Computed values

Q: What does r2SCAN give for Al3 Au1 Ta2 [P6_3/mmc, no. 194]?
A: The unscreened Drude plasma energy is 2.64 eV, the minimum unscreened ħω_p over polarizations is 2.14 eV, the lowest plasmon energy is 19.79 eV, the solar absorptance of an opaque sample is 46 %, the luminous transmittance T_lum for a 10 nm thin film is 19 % and the hyperbolic spectral bandwidth Δ(ħω) is 0.00 eV.

Task: estimate the HSE06 result for the Br3 Cs1 Zn1(110) surface [C2/m, no. 12] (7.7 Å film).
Answer: computed minimum direct energy gap 5.221 eV

Q: What does r2SCAN with HSE06 band edges give for substitutional copper on the hafnium site in baddeleyite-type hafnium(IV) oxide (remark: further charges may be stable)?
A: The (-2/-1) thermodynamic transition level above the valence band edge is 1.88 eV, the (-2/-1) thermodynamic transition level below the conduction band edge is 3.81 eV, the (-3/-2) thermodynamic transition level above the valence band edge is 4.06 eV and the (-3/-2) thermodynamic transition level below the conduction band edge is 1.63 eV.

Task: estimate the HSE06 result for La2 Mn3 O9 Sr1 [P-3m1, no. 164].
Answer: computed spin-resolved band gap (one channel) 4.30 eV

Q: What does r2SCAN+rVV10 give for Fr2 Po2 Pt1 [Immm, no. 71]?
A: The density-of-states mass of conduction electrons is 1.4 m0, the effective density of states in the conduction band at 300 K is 4.1e+19 per cm³, the energy difference between the first and second conduction bands is 1.85 eV, the m_h is 0.77 m0, the hole density-of-states effective mass is 0.84 m0 and the valence-band effective DOS at 300 K is 1.9e+19 per cm³.

Task: estimate the r2SCAN result for MgGaAl4 [Cmmm].
Answer: B_0 74 GPa

Task: estimate the r2SCAN+rVV10 result for Cd5 I4 P2 [Cm, no. 8].
Answer: atomic volume 34.1 Å^3/atom

Q: What does r2SCAN+U give for Ca1 Cr1 F5 [C2/c, no. 15]?
A: The atomic volume is 14.1 Å^3/atom.
In the lab, it shows a volume of 14.11 Å³/atom (diffraction).

Q: What does r2SCAN give for NbMoPt4 [Pmmm]?
A: The DOS at E_F with SOC is 0.55 per eV per atom.

Task: estimate the r2SCAN+rVV10 shifted to the HSE06 gap result for Cl20 Cs3 Mn1 Zr7 [R-3c, no. 167].
Answer: ordinary refractive index at 589 nm 2.27 and real part of the refractive index for E ∥ c at 589 nm 2.28

Q: What does r2SCAN give for IrP2 [P21/c]?
A: The slope of ω(P) for the highest-energy phonon is 3.1 cm-1/GPa, the mode Grüneisen parameter γ of the highest optical phonon is 1.22, the lowest mode Grüneisen constant from 50 cm-1 upwards is 0.7 and the bulk modulus of elasticity is 207 GPa.

Task: estimate the r2SCAN with HSE06 band edges result for substitutional aluminum on the zinc site in Rh2 Se4 Zn1 [Fd-3m, no. 227] (in the growth that favours it most).
Answer: E_form (E_F at midgap) 0.43 eV

Q: What does r2SCAN+SOC give for n-type carriers in Cu1 Na1 Te1 [P4/nmm, no. 129]?
A: The Seebeck coefficient at 300 K and a carrier concentration of 1e+18 cm⁻³ is -245 uV/K, the Seebeck coefficient at 300 K and a carrier concentration of 1e+19 cm⁻³ is -89 uV/K and the Seebeck coefficient at 300 K and a carrier concentration of 1e+20 cm⁻³ is -57 uV/K.

Q: What does r2SCAN with HSE06 band edges give for interstitial H in delafossite CuRhO2 [R-3m] (in the growth that favours it most)?
A: The defect formation energy at the valence band maximum (q = +1) is 1.11 eV, the defect formation energy at the valence band maximum (q = 0) is 1.59 eV and the defect formation energy at the valence band maximum (q = -1) is 4.34 eV.

Task: estimate the r2SCAN+rVV10 result for C13H15N3O3 [Cc, no. 9].
Answer: average C Bader charge 0.37 e, average H Bader charge 0.19 e, average O Bader charge -1.25 e and average N Bader charge -1.33 e

Q: What does r2SCAN give for In2 O5 Zn2 [P6_3/mmc, no. 194]?
A: The avg. Bader vol. (Zn) is 11.0 Å³, the avg. Bader vol. (In) is 12.5 Å³ and the avg. Bader vol. (O) is 13.8 Å³.